Computed values

| compound | symmetry | case | theory | result | experiment |
|---|---|---|---|---|---|
| SrLa$_{4}$Te$_{5}$ | C2/m | - | r2SCAN+rVV10 | mean Bader charge on strontium atoms 1.42 e; mean Bader charge on lanthanum atoms 1.51 e; mean Bader charge on tellurium atoms -1.49 e | - |
| WSCl$_{4}$ | P$\bar{1}$ | pressurized to 0.5 GPa | r2SCAN+D3(BJ) | mean atomic volume 25 Å³ per atom | WSCl4 (P-1) at ambient pressure: volume = 26.27 Å³/atom (diffraction) |
| Sr2YMn2AlO7 | Ima2 | - | r2SCAN+U | EFG tensor eigenvalue V$_{zz}$ for Mn 9.69 ×10²¹ V/m²; EFG asymmetry parameter η at the Mn site 0.22; Mn quadrupolar coupling magnitude 77.3 MHz; position of the highest-frequency peak in the manganese NQR spectrum 23.0 MHz; EFG tensor eigenvalue V$_{zz}$ for Al -2.67 ×10²¹ V/m²; EFG asymmetry parameter η at the Al site 0.03 | - |
| HfRu$_{6}$P$_{4}$ | P$\bar{6}$m2 | - | r²SCAN | DOS(E$_{F}$) 0.37 per eV per atom | - |